| Crystal | Symmetry | Case | expt. | Method | Remark | Result |
|---|---|---|---|---|---|---|
| BN | F-43m | defect pair of substitutional S on the N site and a B monovacancy | - | HSE06 | - | total magnetisation (charge state +1) 1 Bohr magnetons; total magnetisation (charge state -1) 1 Bohr magnetons; total magnetisation (charge state -2) 0 Bohr magnetons |
| Mo₆W₅Zr | Immm | - | - | r2SCAN | - | Zr-4d N(EF) per eV per Zr atom 0.20; W-5d N(EF) per eV per W atom 0.25; Mo-4d N(EF) per eV per Mo atom 0.46 |
| MoNb₂W | P4mm | - | - | HSE06 | - | lowest zone-center optical phonon frequency (negative if imaginary) 131.8 cm⁻¹ |
| GaSnSr | P6₃/mmc | - | - | r2SCAN | - | elastic shear modulus 30.3 GPa; E 73.5 GPa; Poisson's ratio 0.21; ρ_calc 5.38 g/cm3; K 41.0 GPa; elastic anisotropy index Aᵁ 0.56 |
| (1 0 1) HfSbSc surface | P4/nmm | Sb-terminated, with Hf beneath | - | r2SCAN | - | isotropic surface stress f (tensile positive) 1.8 N/m |
| As₄HfNi₂Pd₂Ti₂ | Pm | - | - | r2SCAN | - | average Hf Bader charge 1.71 e; average Ti Bader charge 1.47 e; average Ni Bader charge -0.18 e; average Pd Bader charge -0.45 e; average As Bader charge -0.85 e |
| Ge/Si heterostructure, pseudomorphic on Si₀.₇₅Ge₀.₂₅(001) | - | - | the interface of Ge with Si: conduction band offset = 0.16 eV (Si's edge is the higher, average over several interfaces, amorphous or crystalline overlayers, photoemission); the interface of Si with Ge: valence band offset = 0.4 eV (in size, (111) face, Si deposited on cleaved Ge(111), photoemission) | HSE06 with spin–orbit coupling | - | band offset CBM(second layer) − CBM(first layer) -0.548 eV; band offset VBM(first layer) − VBM(second layer) 0.926 eV; calculated bandgap of the first layer 0.583 eV; calculated bandgap of the second layer 0.961 eV |
| Be₁₉CrO₂₀ | P4₂/mmc | - | - | r2SCAN+U | - | ρ_calc 3.20 g/cm3; E_compound − E_competing phases 20 meV atom⁻¹ |
| Mg3Rh2Cd3 | P-62m | - | - | r2SCAN | - | Re(ε) at 633 nm -10; imaginary part of the dielectric function at 633 nm 17 |
| Mg₅Pt₂Y | Immm | - | - | r2SCAN | - | N(EF) with SOC 0.44 per eV per atom; E_coh (SOC) 3.49 eV per atom |
| CrS₁₂Ti₆ | C2/m | - | - | r2SCAN | - | bulk modulus K 53 GPa |
| (10-11) Co₃Ga₄ surface | R-3m | Ga-terminated, with Co, Ga, Co, Ga and Co beneath | - | r2SCAN | - | m_loc of the uppermost Co sites 1.56 Bohr magnetons |
| (1 1 0) Fe₄Hf₃Zr surface | P4/mmm | 6.6 Å thick layer | - | PBEsol | doubtful | density of states within about 0.2 eV of the Fermi energy 1.183 states/eV per atom |
| O₄TaW | Cmmm | - | - | r2SCAN+U shifted to the HSE06 gap | - | RI (long-wavelength limit) 2.52; ε_inf 6.37; optical constant n at 589 nm 3.11; birefringence Δn at long wavelengths 0.397; birefringence (λ = 589 nm) 0.961; direct absorption edge (α = 1 μm⁻¹) 2.05 eV |
| Te₂V | P-3m1 | - | Te2V (C2/m): volume = 24.47 Å³/atom (diffraction) | r2SCAN+D3(BJ) | - | cell volume per atom 25.6 Å^3/atom |
| CuLa₅Zn₄ | P4/mmm | - | - | r2SCAN | - | cell volume per atom 26.0 Å^3/atom |
| Ca2Pt2Ag | Immm | - | - | r2SCAN | - | ΔEf -0.82 eV per atom |
| As₄Ba₂In₂Sr | C2/m | +2.4% biaxial strain in (001), no Poisson relaxation | - | PBEsol | doubtful: the gap is so narrow that the bands may be crossed or inverted | calculated minimum direct band gap 0.189 eV |
| Pd₂RhSc₄Zn | R-3m | - | - | r2SCAN | - | bulk modulus K 114 GPa |
| AlLa₅Te₄ | I4/m | - | - | r2SCAN+rVV10 | - | C16 22.7 GPa |
| Mo₂N | P6₃/mmc | - | - | r2SCAN | - | Re(ε) at 633 nm 8.8; imaginary part of the dielectric function at 633 nm 21 |
| AuInS₂ | P-4m2 | - | - | revPBE0 | - | calculated energy band gap 0.96 eV |
| HP1-S₂Si | P2₁/c | under 8 GPa | - | HSE06+D3 | - | first-shell Si bond distance (max.) 2.106 Å; volumetric change -23.11 % |
| HNaS | I4/m | -2.4% (001) biaxial strain | - | LDA | - | energy difference ΔE with respect to the unstrained lattice 4.302 meV atom⁻¹; average in-plane normal stress (+ tensile, − compressive) -1.925 GPa |